First-principles data

| formula | symmetry | case | measured | functional | remark | result |
|---|---|---|---|---|---|---|
| La18Mn8GeSb36 | C2, #5 | - | - | DFT-r2SCAN | - | shear modulus μ 31 GPa; elastic modulus (E) 79 GPa |
| Ca3Zn2Si3 | Cmcm, #63 | - | - | DFT-r2SCAN | - | CIE L* 74; CIELAB red-green coordinate a* -1; CIELAB b* -1; CIELAB chroma 1 |
| Zr6NiS2 | P-62m, #189 | - | - | DFT-r2SCAN | - | Ni-site V_zz 2.34 ×10²¹ V/m²; asymmetry parameter η of the Ni EFG tensor 0.00; size of the Ni NMR quadrupolar coupling C_Q 9.15 MHz; highest-frequency Ni NQR line 4.58 MHz; S-site V_zz -1.54 ×10²¹ V/m²; asymmetry parameter η of the S EFG tensor 0.00 |
| VNi6Pt | P-6m2, #187 | - | - | DFT-r2SCAN | - | free-carrier plasma energy without interband screening 3.58 eV; localised surface plasmon Q factor (−ε_1/ε_2) for 633 nm light 0.37; solar absorptivity of the opaque material 30 %; visible transmittance T_vis at a film thickness of 10 nm 15 %; width of the photon-energy range with hyperbolic dispersion 0.00 eV; average interband ε₂ between 800 and 2500 nm 69 |
| antifluorite-type Li2O(111) with a Ni(001) overlayer | - | - | - | r2SCAN+rVV10 | this method failed a lab check: a work of adhesion's change between two substrates | reversible work per unit area to separate the interface into two free surfaces 0.87 J/m2; W_adh (upper limit 2 × metal surface energy) 0.87 J/m2; Young contact angle θ_Y 134 deg |
| SrPdIn6 | P4/mmm, #123 | - | - | DFT-r2SCAN | metallic, and in good metals electrons carry most of the heat | bulk modulus divided by modulus of rigidity 2.58; longitudinal speed of sound 3.40 km s⁻¹; transverse wave speed c_T 1.72 km s⁻¹; Debye sound velocity v_D 1.93 km s⁻¹; Debye temp. 194 K; minimum lattice contribution to the thermal conductivity 0.43 W/(m·K) |
| Ca2Cu3Si | R-3m, #166 | - | - | DFT-r2SCAN | - | cell volume per atom 17 Å^3/atom |
| C15 PuNi2 | - | - | - | DFT-r2SCAN | - | magnetization M 0.0 μB per atom |
| a-ZrO1.71N0.19/4H-SiC stack | - | - | - | DFT-r2SCAN | a learned potential made the glass | gate insulator density ρ_ins 5.19 g/cm3; gate dielectric optical permittivity ε_opt 4.75 |
| ZnSnGe2Cl8 | P-1, #2 | - | - | DFT-HSE06 | - | calculated electronic band gap of a single layer 4.03 eV |
| La7Pd3 | P6_3mc, #186 | - | resistivity = 201.1 μΩ cm (hexagonal Th7Fe3-type, 300 K, electrical transport) | DFT-r2SCAN | - | electrical resistivity along the a axis at 300 K 390 uOhm cm; ρ_c(300 K) 220 uOhm cm |
| Ta2N(11-2-1) [P-31m]/SrO2(001) [I4/mmm] stack | - | - | - | r2SCAN+rVV10 | - | shortest interatomic distance across the interface 1.88 angstrom; interface dipole barrier 0.41 eV |
| Ba3Pt2Bi3 | Cmcm | - | - | r2SCAN+rVV10 | - | nearest-neighbour Pt–Bi distance 2.79 angstrom; nearest-neighbour Ba–Bi distance 3.42 angstrom |
| Ba5Zn5In | P-6m2 | - | - | DFT-r2SCAN | - | density of states at the Fermi energy 0.67 per eV per atom |
| V3CoNi2Si3 | P2_1/c, #14 | (1 1 0) surface plane | - | DFT-r2SCAN | - | WF 4.5 eV |
| YAg2InO4 | P-3m1, #164 | - | - | DFT-r2SCAN | - | vibrational contribution to the free energy at 50 K 52 meV atom⁻¹; vibrational contribution to the free energy at 100 K 48 meV atom⁻¹; vibrational contribution to the free energy at 200 K 33 meV atom⁻¹; vibrational contribution to the free energy at 298 K 9 meV atom⁻¹; vibrational contribution to the free energy at 600 K -102 meV atom⁻¹; vibrational contribution to the free energy at 1000 K -307 meV atom⁻¹ |